defect chalcopyrite Ga2ZnS4(110) surface (No. 82), terminated by half a layer of GaS2, with ZnGaS2 beneath, from the bulk band edges by HSE06 → surface ionization potential (IP) 7.45 eV
KH2F8As (No. 12) by r2SCAN → VB1–VB2 splitting 0.02 eV
BiKSe2 (No. 160), P = 3 GPa by DD-RSH-CAM → calculated smallest direct gap 2.254 eV; vs expt.: BiKSe2 (alloy, Fm-3m) at ambient pressure: band gap = 0.84 eV (diffuse reflectance)
Cu2Be2GeO5 (Cc) by r2SCAN → theoretical density 4.87 g/cm³, E_hull (compound itself excluded from the hull) 80 meV atom⁻¹
C5H6N2O5 (No. 2), P = 3 GPa by rVV10 → maximum first-shell bond length around nitrogen 1.047 Å, relative volume variation -11.79 %
Fe2YB6 (No. 71), spin polarisation off by r2SCAN → cell volume per atom 8.7 Å3/atom
rhombohedral alite (Ca3SiO5), O self-interstitial, at the chemical potential limit most favorable to the defect by r²SCAN with HSE06 band edges (remark: further charges may be stable; The perfect crystal gains by a distortion that a defect or a carrier set off in another calculation, so it is probably unstable at 0 K, and these numbers are for the undistorted form) → formation energy for EF in the middle of the band gap 0.85 eV
SrPt3In2 (P6/mmm) by r2SCAN → average atomic basin volume of strontium from Bader analysis 19.1 Å³, average atomic basin volume of platinum from Bader analysis 24.1 Å³, average atomic basin volume of indium from Bader analysis 17.1 Å³
4H-AlN, substitutional Gd on the Al site, crystallographic site 2a located at 0, 0, 0 by r²SCAN with HSE06 band edges → zero-phonon line energy E_ZPL for capture of an electron by the defect with charge +1 4.66 eV, Franck-Condon shift dFC for capture of an electron by a center of charge +1 0.67 eV, average vibrational quantum for electron capture by a centre of charge +1 75 meV, lower limit of the Huang-Rhys parameter for electron capture at q = +1 9.0, classical electron capture barrier for charge state +1 5.90 eV, luminescence band maximum for radiative capture of an electron by the defect with charge +1 3.98 eV
Y2SiO5(10-1) deposited on InSb(100) by r²SCAN+rVV10 → ideal work of separation (W_sep) 0.652 J m-2, shortest distance across the interface 2.20 Å, interfacial dipole shift -0.224 eV
PbMgC2O6 (No. 148) by r²SCAN+rVV10 → theoretical density 5.11 g/cm³, E_hull (compound itself excluded from the hull) 1 meV atom⁻¹, cohesive energy 5.62 eV atom⁻¹
SnTiScC (No. 164) by r2SCAN → average atomic basin volume of scandium from Bader analysis 10.7 Å³, average atomic basin volume of titanium from Bader analysis 10.2 Å³, average atomic basin volume of tin from Bader analysis 29.2 Å³, average atomic basin volume of carbon from Bader analysis 15.8 Å³